{"formula": "rhombohedral GaC3", "sg": "R-3m", "xc": "r2SCAN", "computed energy band gap [eV]": 0.00}
{"formula": "monoclinic ZrSi2O6", "sg": "C2/c", "xc": "G0W0 with spin-orbit coupling", "computed energy band gap [eV]": 8.28}
{"formula": "Pb3Ti2SnO9", "sg": "Cm", "xc": "PBEsol", "computed energy band gap [eV]": 2.23}
{"formula": "triclinic C22H12N6NiS4", "sg": "P-1", "xc": "HSE06", "computed energy band gap [eV]": 0.41}
{"formula": "hexagonal MnTe (manganese telluride)", "sg": "P6_3/mmc", "case": "+2% isotropic strain within the (0001) plane", "xc": "LDA", "computed energy band gap [eV]": 0.00, "measured": "unstrained MnTe (P63/mmc): band gap 1.27 eV"}
{"formula": "PdUCl6", "sg": "C2/m", "xc": "HSE06", "computed energy band gap [eV]": 1.82}
{"formula": "monoclinic TaMoRu2Ni2Si6", "sg": "Cm", "xc": "PBEsol", "computed energy band gap [eV]": 0.00}
{"formula": "trigonal Pb3ZnS3Se", "sg": "P3m1", "xc": "r2SCAN", "computed energy band gap [eV]": 1.22}
{"formula": "orthorhombic CuCdMnPtO6", "sg": "Pmmm", "xc": "HSE06", "computed energy band gap [eV]": 1.02}
{"formula": "trigonal Li3YAs2", "sg": "P-3m1", "xc": "r2SCAN+SOC", "computed energy band gap [eV]": 0.44}
{"formula": "monoclinic CePu3Br8", "sg": "C2/m", "xc": "HSE06", "computed energy band gap [eV]": 0.00}
{"formula": "monoclinic K3NdP2S8", "sg": "P2_1/c", "xc": "HSE06", "remark": "4f levels left out", "computed energy band gap [eV]": 3.47}
{"formula": "tetragonal La4YCu5", "sg": "P4/mmm", "xc": "BLYP", "computed energy band gap [eV]": 0.00}
{"formula": "ZnGa2Te4", "sg": "R-3m", "xc": "HISS+SOC", "computed energy band gap [eV]": 0.83, "measured": "ZnGa2Te4 (defect chalcopyrite, I-4): band gap 1.35 eV (298 K)"}
{"formula": "trigonal Nb5MoC3N3", "sg": "P3m1", "xc": "MS0", "computed energy band gap [eV]": 0.00}
{"formula": "ScInO3", "sg": "Pmn21", "xc": "HSE06", "computed energy band gap [eV]": 3.94}